Calculated properties

| compound | space group | case | method | remark | result | experimental value |
|---|---|---|---|---|---|---|
| MgMnVTe3 | P-6c2, #188 | - | DFT-r2SCAN | - | mass density 5.75 g/cm³; E_hull (compound itself excluded from the hull) 45 meV per atom; E_coh 3.45 eV per atom | - |
| Zr2TiGeO8 | Cm, #8 | - | SevenNet-0 (machine-learned potential) | - | V/N 13.7 Å3/atom | - |
| YInO3 | R32, #155 | - | DFT-PBEsol | - | elastic stiffness coefficient c44 60.32 GPa; Poisson's ratio from the Hill-averaged bulk and shear moduli 0.331; speed of sound (longitudinal, polycrystalline) 6.201 km/s; transverse sound velocity vt of the polycrystalline aggregate 3.117 km/s; elastic Debye temperature θD 435.9 K | - |
| zinc blende CdS | - | biaxially strained by +4.5% in the (001) plane | GW (G₀W₀@PBE) | - | calculated direct band gap 1.666 eV | unstrained CdS (sphalerite, F-43m): band gap 2.42 eV (298 K) |
| Cs2Si2S5 | I-42m, #121 | compare: structure | DFT (LDA) | - | calculated LDA band gap 2.53 eV | - |
| YAl2Si2 | P-3m1, #164 | - | DFT-r2SCAN | - | room-temperature resistivity 15.2 micro-ohm cm | - |
| NiFe2TiO6 | R3 | - | DFT-HSE06 | - | maximum local moment m_max 3.99 Bohr magnetons; saturation magnetic polarisation Js 0.93 T | - |
| rock salt BaS | - | - | PBE+D3 | without LO-TO splitting | highest phonon wavenumber at q = 0 (without LO–TO splitting) 142 cm^-1 | highest zone-centre phonon 150 cm⁻¹ (infrared reflection TO mode) |
| hexagonal ReB2 | - | -0.5% uniaxial strain parallel to [0001] | DFT-PBEsol | - | mean lateral strain ε_lat 0.073 % | - |
| Heusler NbRu2Al | - | under 12 GPa pressure | DFT (LDA) | - | density of states within about 0.2 eV of the Fermi energy 0.097 states/eV per atom | - |
| LuMg2InTe5 | P3m1, #156 | - | r²SCAN+rVV10 | - | mass density 5.95 g/cm³; E_hull (compound itself excluded from the hull) 53 meV per atom; E_coh 3.56 eV per atom | - |
| ordered Ga0.5Al0.5P(11-20) slab | P3m1, #156 | t_film = 5.8 Å | LAK | doubtful: it includes the strain energy of another functional's geometry | surface formation energy 0.96 J m-2 | - |
| LiNiGa2 | Fm-3m, #225 | - | DFT-r2SCAN | - | room-temperature resistivity 7.2 micro-ohm cm | - |
| HfSiC2 | P3m1, #156 | +3% uniaxial strain parallel to [1-100] | rSCAN | - | calculated direct band gap 1.942 eV | - |
| SrMg2N2 | P-3m1, #164 | - | DFT-PBEsol | - | lowest zone-centre optic mode frequency (negative when imaginary) 136.5 cm^-1; mean κ_lat (T = 300 K) 9.656 W/m-K; 300 K lattice thermal conductivity (LTC) transverse to the c axis 10.90 W/m-K; phonon thermal conductivity along the c-axis at 300 K 7.158 W/m-K; κl,avg (300 K, no isotope scattering) 9.800 W/m-K | - |
| NaAgO2 | Pnma, #62 | - | DFT-r2SCAN | - | ΔHf -0.77 eV per atom | - |
| LaAs3O8 | Cm, #8 | - | TPSS | doubtful | mh* (harmonic average over directions) 3.492 m₀ | - |
| Na3VOS3 | Cmc2_1, #36 | gap: HSE06, wavelength: 589, thickness: 500 | an independent-particle absorption spectrum (r²SCAN+rVV10, shifted to HSE06's gap) | - | calculated energy of the absorption threshold above the fundamental gap 0.10 eV; variation of the optical absorption onset with polarisation 0.20 eV; absorption coefficient at 589 nm 0.00 per μm; maximum theoretical power conversion efficiency (PCE) of a solar absorber layer 500 nm thick 4.9 %; refractive index at a wavelength of 589 nm 2.33; birefringence at a wavelength of 589 nm 0.414 | - |
| W2MoReS8 | P3m1, #156 | - | rVV10 | - | V/N 18.5 Å3/atom | - |
| TlTaSe2 | P-6m2 | - | DFT-r2SCAN | - | V/N 23.7 Å3/atom | - |
| Gd2LuScS6 | P2_1/c, #14 | - | DFT-r2SCAN | - | mass density 5.42 g/cm³; E_hull (compound itself excluded from the hull) 9 meV per atom; E_coh 5.72 eV per atom | - |
| ScSe | P6_3/mmc, #194 | - | r²SCAN+rVV10 | - | magnetic moment per atom 0.00 μB per atom | - |
| 4H-SiC | P63mc | +2.4% uniaxial strain along [1-100] | DFT-r2SCAN | - | lowest zone-centre optic mode frequency (negative when imaginary) 198.0 cm^-1 | - |
| YNiB4 | Cmmm, #65 | - | DFT (LDA) | - | ΔHf -0.59 eV per atom | - |